First-principles data

Compound & Space group & System & Theory & Remark & Result & expt. \\
\hline
Ga6Si5 & R-3c & - & DFT (PBEsol) & - & energy of formation 0.11 eV/atom & - \\
YbAlO₃ perovskite & - & at 600 kelvin & DFT (r2SCAN) & - & frequency below which heat is carried (50%) 71 cm-1; frequency below which heat is carried (90%) 393 cm-1 & - \\
TiVSb & I4/mmm & - & DFT (r2SCAN) & - & states at the Fermi level 0.62 per eV per atom & - \\
SrPtSn₂Ge & I4mm & lattice parameters set to SrNiSn₂Ge values & DFT (r2SCAN) & - & calculated band gap 0.00 eV & - \\
wurtzite-derived Zn₃WN₄ & - & native Zn interstitial (Znᵢ) & r2SCAN with HSE06 band edges & further charges may be stable & zero phonon line (hole capture at charge +1) 2.66 eV; relaxation energy (hole capture at charge +1) 0.55 eV; mean phonon energy (hole capture at charge +1) 59 meV; lower bound on the Huang Rhys factor (hole capture at charge +1) 9.3; classical barrier to nonradiative capture (hole capture at charge +1) 2.06 eV; emission peak if radiative (hole capture at charge +1) 2.12 eV & - \\
SrCO₃(100)/NdBO₃(100) junction, lattice match 2 & - & - & r2SCAN+rVV10 with HSE06 band edges & 4f levels left out & valence offset (film less substrate) -0.244 eV; conduction offset (film less substrate) -0.264 eV & - \\
Ba₂PrNbO₆ & R3̄ & - & DFT (r2SCAN) & - & volume 16.1 Å³/atom & Ba2PrNbO6 (P21/c): volume 15.77 Å³/atom (diffraction) \\
NaBeVS3 & Cmcm & - & r2SCAN shifted to the HSE06 gap & - & calculated onset above band gap 0.00 eV; onset of direct absorption at 10 per μm 1.84 eV; efficiency of an ideal solar cell 0.5 μm thick by direct absorption 26.9 % & - \\